r²SCAN+D3(BJ)-ATM run on Mg2SiO4 (#164), +3% isotropic strain within the (0001) plane (remark: without LO-TO splitting) finished: maximum zone-center phonon frequency (no LO-TO splitting) = 980 1/cm [expt.: unstrained Mg2SiO4 (Fd-3m): highest zone-centre phonon 834 cm⁻¹ (Raman)]
r²SCAN run on Pd2SnSb (Pmma) finished: Re(ε) at 633 nm = -13, imaginary part of the dielectric constant at a wavelength of 633 nm = 17
r²SCAN run on Ni12Ge3Sb (#123) finished: N(E_F) with SOC = 0.32 per eV per atom
PBEsol run on ZnAlSbTe (#160) finished: incompressibility = 51 GPa
r²SCAN + SOC run on CuInHfS4 (#74), electron carriers (remark: The undoped crystal's own electrons and holes change the coefficient by 10 μV/K or more up to 10¹⁸ per cm³ at 600 K and up to 10¹⁹ at 900 K, and the second set's often at heavier doping and lower temperature too. Those values hang on the gap, and on giving electrons and holes the same relaxation time. r2SCAN usually makes a gap too narrow. HSE06 gives these bands a gap of 1.29 eV) finished: largest ratio of power factor to scattering time at room temperature = 3.3 ×10¹⁰ W/(m K² s), largest ratio of power factor to scattering time at 600 K = 11 ×10¹⁰ W/(m K² s), largest ratio of power factor to scattering time at 900 K = 20 ×10¹⁰ W/(m K² s)
r²SCAN run on Nb3Si (#82), at a temperature of 600 K finished: phonon frequency below which 50% of the heat is carried = 58 1/cm, phonon frequency below which 90% of the heat is carried = 132 1/cm
PBEsol run on hcp Dy (P63/mmc) finished: cell parameter a = 3.540 angstrom, c-axis lattice parameter = 5.533 angstrom [expt.: a = 3.591, c = 5.65 Å (hcp (α), 297 K)]
rSCAN run on C11b MoGe2, ε_[110] = -0.8%, uniaxial finished: DOS within ~0.2 eV of E_F = 0.169 states/eV per atom, mean Fermi speed = 4.179 10⁵ m/s
r²SCAN with HSE06 band edges run on Cu6SnWSe8 (#216), Sn(W) center, growth conditions most conducive to defect formation (remark: further charges may be stable) finished: defect formation energy at the valence band maximum (q = -2) = 3.77 eV
r²SCAN run on CaNi (#62) finished: avg. Bader vol. (Ca) = 15.8 Å3, avg. Bader vol. (Ni) = 27.9 Å3
PET-MAD-S 1.6+D3(BJ) (machine-learned potential) run on CH5NO2 (#7) finished: lowest zone-centre optic mode frequency (negative when imaginary) = 53.60 1/cm
r²SCAN run on YSnSi (#63) finished: EFG V_zz (Y) = -1.62 ×10²¹ V/m², asymmetry parameter of the electric field gradient at Y = 0.87, EFG V_zz (Sn) = -17.8 ×10²¹ V/m², asymmetry parameter of the electric field gradient at Sn = 0.27, EFG V_zz (Si) = -2.90 ×10²¹ V/m², asymmetry parameter of the electric field gradient at Si = 0.31
r²SCAN run on Sc3Zr2NbN6 (#12) finished: elastic stiffness constant C44 = 177 GPa, elastic stiffness constant C55 = 177 GPa, elastic stiffness constant C66 = 170 GPa, elastic stiffness constant C15 = -21.7 GPa, elastic stiffness constant C25 = 21.9 GPa, elastic stiffness constant C35 = 2.0 GPa
rev-vdW-DF2 run on Sc2CuInO5 (#156) finished: heat of formation = -2.40 eV per atom
r²SCAN+U run on LaMo3(BO3)4 (#155) finished: EFG V_zz (La) = -6.02 ×10²¹ V/m², asymmetry parameter of the electric field gradient at La = 0.00, magnitude of C_Q(La) = 30.0 MHz, position of the highest-frequency peak in the lanthanum NQR spectrum = 6.43 MHz, EFG V_zz (Mo) = -1.96 ×10²¹ V/m², asymmetry parameter of the electric field gradient at Mo = 0.44
r²SCAN run on r-BS finished: total magnetic moment per atom = 0.00 μ_B/atom